First-principles data

With PET-OMat-S (machine-learned potential), we obtain for MnGeN2 (space group P63/mmc) a bulk modulus of 149 GPa.
Calculations on Zr4CoAg (space group P4/mmm) with DFT-r2SCAN yield a bulk modulus of 111 GPa.
With r²SCAN+D3(BJ), we obtain for Bi2Te2S (space group C2/m) a bulk modulus of 31 GPa.
Calculations on LaCu3Mn4O12 (space group Im-3) with r²SCAN+U yield a bulk modulus of 211 GPa.
Calculations on CeMn3Cr4O12 (space group Im-3) with r²SCAN+U yield a bulk modulus of 219 GPa.
Calculations on Ti3Pt2PdZn2Al (space group Amm2) with DFT-PBEsol yield a bulk modulus of 172 GPa.
Calculations on Na4RhH4 (space group I4/m) with DFT-r2SCAN yield a bulk modulus of 28 GPa.
Calculations on CuNb2CS2 (space group P3m1) with DFT-PBEsol yield a bulk modulus of 173 GPa.
Calculations on Ga2GeSe (space group P-4m2) with r²SCAN+rVV10 yield a bulk modulus of 62 GPa.
Calculations on La4GeTe3 (space group I4/mmm) with r²SCAN+rVV10 yield a bulk modulus of 60 GPa.
With DFT-PBEsol, we obtain for fluorite ceria a bulk modulus of 192 GPa. When it is measured, the bulk modulus is 220 GPa (powder, high-pressure synchrotron X-ray diffraction).
Calculations on ZnAlSiN3 (space group P2_1) with DFT-PBEsol yield a bulk modulus of 204 GPa.